Calculated properties

Experimentally, LaCuSb2 (P4/nmm) has a Debye temperature of 231 K (with a measured composition of LaCu₀.₉₇Sb₂, from the low-temperature heat capacity, on a single crystal). According to r2SCAN+rVV10, LaCuSb2 (space group P4/nmm) has a highest phonon frequency of 176 cm-1, a mean phonon frequency of 111 cm-1, a Debye temperature of the mean phonon frequency of 213 K, a widest phonon gap of 0 cm-1, a zero point energy of 20.6 meV/atom and an isochoric specific heat at 298 K of 0.218 J/(g K).

At the PBEsol level, Y3RhGa3Sn2 (space group P-62m) shows a formation energy of -0.8 eV per atom.

At the r²SCAN level, Ta2NiIrP2 (space group P21/m) (4 + 4 superlattice) shows a volume of 14 Å³ per atom.

At the r2SCAN+rVV10 level, NH4VO2(HPO4) (space group Pca2_1) shows a mean Bader basin volume (N) of 14.7 Å³, a mean Bader basin volume (H) of 2.3 Å³, a mean Bader basin volume (V) of 6.9 Å³, a mean Bader basin volume (P) of 2.8 Å³ and a mean Bader basin volume (O) of 16.1 Å³.

According to r²SCAN, LaCo4Ga8 (space group I4/mmm) has a plasma frequency of 4.07 eV, a rms Fermi velocity of 4.28 ×10⁵ m/s, a resistivity times mean free path of 15.6 ×10⁻¹⁶ Ω m², a lowest plasma frequency of 3.87 eV, a highest plasma frequency of 4.17 eV and a resistivity times mean free path along best axis of 15.6 ×10⁻¹⁶ Ω m².

According to r2SCAN with spin–orbit coupling, C21H16O2S (space group P1) has a valence spin splitting of 0.00 meV and a conduction spin splitting of 0.00 meV.

At the HISS+SOC level, ordered SnS1.5Te0.5 (space group Pm) (at the lattice parameters of W2S3Te) shows a calculated band gap of 0.0 eV.

At the r2SCAN+rVV10 level, C10H10N4 (space group P2_12_12) shows an electron effective mass of 7.00 electron masses.

According to r²SCAN, strontium metaantimonate (space group P6_3/mcm) (at 600 kelvin) has a lattice thermal conductivity (a) of 6.7 W/(m K), a lattice thermal conductivity (b) of 6.7 W/(m K) and a lattice thermal conductivity (c) of 2.8 W/(m K).

At the HSE06 level, beta-BaZn2P2 shows a scattering efficiency of the strongest Raman line above 50 cm⁻¹ in HSE06 of 2349.6 10⁻⁹ per cm and steradian, a scattering efficiency of all the Raman lines above 50 cm⁻¹, longitudinal ones aside, in HSE06 of 6060.0 10⁻⁹ per cm and steradian, a share of the strongest Raman line in the spectrum's area, in HSE06 of 39 % and a highest vibration at Γ, without the longitudinal shift, in HSE06 of 303 cm⁻¹.

At the r2SCAN+rVV10 level, Tl3Np2VSe6 (space group C2/m) shows a states at the Fermi level of 0.18 per eV per atom.

At the r2SCAN with HSE06 band edges level, the Mo self-interstitial (Mo_i) in Pr2MoB2O9 (space group P-1) (remark: further charges may be stable) shows a unpaired electrons (charge +6) of 0.00, a unpaired electrons (charge +5) of 1, a unpaired electrons (charge +3) of 1, a unpaired electrons (charge +2) of 0.00, a unpaired electrons (charge +1) of 1 and a unpaired electrons (charge 0) of 2.

According to r2SCAN with HSE06 band edges, antisite Be on the Zn sublattice (Be_Zn) in Zn3BeSe4 (space group I-42m) (Wyckoff 4d, x = 0, y = 0.5, z = 0.25, most favourable chemical potentials for this defect) has a formation energy with Fermi level at valence band top (charge 0) of 0.09 eV.

At the r2SCAN+rVV10 level, LiAlSe2 (space group I-42d) (temperature: 300) shows a lattice thermal conductivity along c at 300 K by the Boltzmann equation in r2SCAN of 14.32 W/(m K).

According to HSEsol, a neutral Sr vacancy in SrAl3Si (space group I4mm) (45-atom cell) has a density of states within about 0.4 eV of the Fermi level of 0.284 states/eV per atom.

According to HSE06, the (001) surface of SrFe3O(PO4)3 (space group P21/m) (ending in O over O and 2 O, from the bulk band edges) has a surface electron affinity of 6.1 eV.